With HSE12, we obtain for Zn4CoMn in Immm a N(E) within ~0.2 eV of EF of 0.203 states/eV per atom, a spin polarisation in the vicinity of the Fermi level of -18.55 % and a maximum site-projected spin moment of 4.328 Bohr magnetons. Calculations on Lu4Zr3O12 in P-1 with DD-r2SCANH with spin-orbit coupling yield a theoretical energy band gap of 6.8 eV. With rSCAN, we obtain for WHf2VC4 in Pmmm (remark: doubtful: it includes the strain energy of another functional's geometry) a heat of formation of -0.6 eV/atom. With r2SCAN meta-GGA, we obtain for NiFeY2 in Amm2 a density of electronic states at εF of 0.62 per eV per atom. With r2SCAN with HSE06 band edges, we obtain for K on Ba's site in BaY2Si2O7F2 in P-1 (remark: further charges may be stable) a zero-phonon line for electron capture in charge state 0 of 5.57 eV, an E_rel (e⁻ capture at q = 0) of 1.23 eV, a mean phonon energy of the q → q − 1 electron-capture transition with q = 0 of 69 meV, a lower bound on the Huang–Rhys factor S for electron capture in charge state 0 of 17.8, a classical electron capture barrier ΔEb (initial charge 0) of 3.84 eV and a vertical emission energy for radiative electron capture by the 0 state of 4.34 eV. Calculations on LiNbO3-type ZnSnO3 in R3c with r2SCAN+D3(BJ) yield a wavenumber of the lowest-lying optical phonon at the Brillouin zone centre (negative if imaginary) of 113.1 cm^-1, a mean electronic dielectric constant ε∞ of 4.295 and a n_avg (long-wavelength limit, mean over directions) of 2.072. Calculations on Y5Se7 in C2/m with DFT (PBEsol) yield a mass density of 5.51 g/cc, an E_hull (compound itself excluded from the hull) of 19 meV/atom and a density of states at the Fermi level of 0.17 per eV per atom. With DFT-LDA, we obtain for FeCo2Ga in P4/mmm a magnetic moment per atom of 1.2 μ_B/atom. Experimentally, FeCo2Ga (Fm-3m) has a saturation moment per atom of 1.292 μB.